DFT results

DFT-r2SCAN run on monoclinic Pd2Pt7AuAg (space group Cm, monoclinic) finished: cell parameter a = 14.40 angstrom, b-axis lattice constant = 3.913 angstrom, unit-cell edge length c = 6.274 angstrom, density = 18.25 g/cm³, mean NN distance = 2.757 angstrom, β (conventional cell) = 104.2 °
DFT-r2SCAN run on tetragonal Mg2TiIr5B2 (space group P4/mbm, tetragonal) finished: elastic modulus c11 = 374 GPa, elastic modulus c12 = 176 GPa, elastic modulus c13 = 141 GPa, elastic modulus c33 = 481 GPa, elastic modulus c44 = 118 GPa, elastic modulus c66 = 110 GPa
DFT-HSE06 run on NbP4O12 (space group C2/c) finished: calculated lowest direct bandgap = 2.39 eV
r2SCAN+rVV10 run on TlInSe2(211) [I4/mcm]/ZnIn2Te4(100) [I-4] interface finished: W_sep = 0.227 J m-2, minimum distance across the interface d_min = 2.97 angstrom, interface dipole potential = 0.426 eV
DFT-HSE06 run on orthorhombic TaMoRu2Si2 (space group Pmm2, orthorhombic), 2 + 2 superlattice finished: DOS within ~0.4 eV of E_F = 0.315 states/eV per atom
r2SCAN+rVV10 shifted to the HSE06 gap run on triclinic C18H20Br2N4O6 (space group P-1, triclinic) finished: index of refraction at 53° to the a-axis for a wavelength of 589 nm = 1.51, index of refraction at 37° to the a-axis for a wavelength of 589 nm = 1.81, n (λ = 589 nm, E at 24° to b) = 2.01
r2SCAN+U run on orthorhombic Ni2NbBO6 (space group Pnma, orthorhombic) finished: V/N = 9.8 Å³/atom; vs observed: volume = 9.73 Å³/atom (diffraction)
r2SCAN+rVV10 run on monoclinic Ag2PuCl6 (space group P2_1/c, monoclinic) finished: conduction-band density-of-states effective mass = 8.3 m_e, effective DOS N_c (T = 300 K) = 6e+20 per cm³, splitting between the lowest CB and the next like-spin CB = 0.00 eV, absolute energy difference between the majority- and minority-spin conduction band edges = 1.26 eV, hole effective mass m_h* = 3.7 m_e, valence-band density-of-states effective mass = 5.5 m_e
DFT-r2SCAN run on amorphous Si79Sr14Ba7 oxynitride with 15% N (remark: a learned potential made the glass) finished: static dielectric constant = 6.868
r2SCAN+rVV10 run on ZnGa2O4(100) [Fd-3m]/Ge(110) [Fd-3m] interface, lattice match 3 finished: minimum distance across the interface d_min = 1.80 angstrom, interface dipole potential = 0.866 eV
DFT-r2SCAN run on monoclinic AsPO5 (space group C2/c, monoclinic) (remark: without LO-TO splitting) finished: highest phonon wavenumber at q = 0 (without LO–TO splitting) = 1116 cm-1
DFT-r2SCAN run on tetragonal Ca5In4Al (space group P4/mmm, tetragonal) finished: nearest-neighbour Ca–Al distance = 3.25 angstrom, nearest-neighbour Ca–In distance = 3.30 angstrom